r2SCAN+rVV10 gives Sr2Be2Al2O7 (space group R-3m) (remark: without LO-TO splitting) a top optical phonon of 1069 cm-1.
optPBE-vdW gives LaScCu2O2Te2 (space group P4mm) (remark: without LO-TO splitting) a top optical phonon of 438 cm-1.
SevenNet-0+D3(BJ) (machine-learned potential) gives hexagonal ZnRbSb (space group P6_3/mmc) (remark: without LO-TO splitting) a top optical phonon of 158 cm-1.
DFT-PBEsol gives cubic NbFr2Br6 (space group Fm-3m) (remark: without LO-TO splitting) a top optical phonon of 231 cm-1.
DFT (r2SCAN) predicts that monoclinic CrNb6 (space group C2/m) (under uniaxial strain of -0.5% in the [100] direction) (remark: without LO-TO splitting) has a top optical phonon of 232 cm-1.
DFT (r2SCAN) predicts that trigonal ordered W0.5Mo0.5SiC2 (space group P3m1) (under uniaxial strain of -1% in the [0001] direction) (remark: without LO-TO splitting) has a top optical phonon of 835 cm-1.
CHGNet 0.3.0 (machine-learned potential) gives orthorhombic ordered In0.8Al0.2P0.2As0.8 (space group Imm2) (pressurized to 1.5 GPa) (remark: without LO-TO splitting) a top optical phonon of 247 cm-1.
Experimentally, unstrained SiO2 (P42/mnm) has a highest zone-centre phonon of 966.2 cm⁻¹ (Raman). DFT-PBEsol predicts that monoclinic SiO2 (silicon dioxide) (space group Cc) (+1.6% (010) biaxial strain) (remark: without LO-TO splitting) has a top optical phonon of 1222 cm-1.
PET-OMat-S (machine-learned potential) gives tetragonal Y3Si2 (space group P4/mbm) (remark: without LO-TO splitting) a top optical phonon of 316 cm-1.
DFT-PBEsol predicts that LiAgPb2Br6 (space group R3) (remark: without LO-TO splitting) has a top optical phonon of 208 cm-1.
r2SCAN+rVV10 gives orthorhombic AlNaRb2As2 (space group Ibam) (remark: without LO-TO splitting) a top optical phonon of 329 cm-1.
DFT (LDA) predicts that rhombohedral La2Ge2Te (space group R-3m) (remark: without LO-TO splitting) has a top optical phonon of 168 cm-1.
Experimentally, BiSBr (Pnma) has a highest zone-centre phonon of 286.7 cm⁻¹ (Raman spectroscopy). DFT (LDA) gives BiSBr (space group P21/m) (remark: without LO-TO splitting) a top optical phonon of 259 cm-1.
r2SCANh gives RbLu7Ga6Si2O24 (space group C2) (remark: without LO-TO splitting) a top optical phonon of 1053 cm-1.
MACE-MPA-0 (machine-learned potential) predicts that CdIn2SiN4 (space group I-42m) (remark: without LO-TO splitting) has a top optical phonon of 720 cm-1.
DFT-PBEsol gives tetragonal Sn6Pd4La (space group I-42m) (remark: without LO-TO splitting) a top optical phonon of 213 cm-1.